SrAl2(SeO3)4 (P-1) by r²SCAN → m*_DOS (electrons) 5.2 m₀, CB effective density of states at room temperature 3e+20 cm^-3, E_CB2 − E_CB1 0.00 eV, effective mass of a hole (m*_h) 8.5 m₀, m_h* (DOS) 6.0 m₀, effective DOS N_v (T = 300 K) 3.7e+20 cm^-3
Fe3Si (Pm-3m) by r²SCAN → logarithmic volume derivative of the magnetic moment 0.76, inverse volume compressibility 174 GPa
YNi₂As₂ (#139) by r²SCAN → Re(ε) at 633 nm 0.10, optical dielectric constant (imaginary part, 633 nm) 15
Sr₂ZrTaO₆ (#12) by r²SCAN → 450 nm reflectance 6 %, 550 nm reflectance 3 %, 633 nm reflectance 2 %, 650 nm reflectance 1 %
Mg3Ge9B36C (R3m) by GGA-PBEsol → G-modulus 108 GPa, Young's modulus 263 GPa
LiMnVO₄ (#63) by r2SCAN+U → volume per atom 11.3 Å³/atom; vs experiment: volume = 11.45 Å³/atom (297 K, diffraction)
Ho₂Tm₂Co₃ (#166) by r²SCAN → volume per atom 20.3 Å³/atom
RbSc₂Cl₇ (#65), under biaxial strain of +3% in the (001) plane, other dimensions fixed by DFT-LDA → energy relative to the unstrained structure 15.44 meV/atom, average in-plane stress (σ_xx + σ_yy)/2 (tensile > 0) 3.118 GPa